DFT results

formula & symmetry & theory & result & lab value \\
\hline
Mn3Ir & P63/mmc & DFT (r2SCAN) & computed band gap 0.00 eV & Mn3Ir (L12 (AuCu3 type), Pm-3m): band gap = 0 eV (metallic, no gap) \\
Rb2SnMg2Te4 & C2/m & hybrid DFT (HSE06) & lowest optical phonon at the zone centre (negative if imaginary) 18.89 cm⁻¹ & - \\
graphite (carbon) & P63/mmc & BEEF-vdW & volume 9.7 Å³ per atom & volume = 8.82 Å³/atom (diffraction) \\
Pb3O4 & P42/mbc & r2SCAN shifted to the HSE06 gap & refractive index at long wavelengths 2.26; electronic permittivity 5.12; refractive index at 589 nm 2.47; birefringence at long wavelengths 0.008; birefringence at 589 nm 0.105; onset of direct absorption at 1 per μm 2.18 eV & refractive index = 2.42 (at 589 nm), size of the birefringence = 0.01 (tetragonal, at 589 nm) \\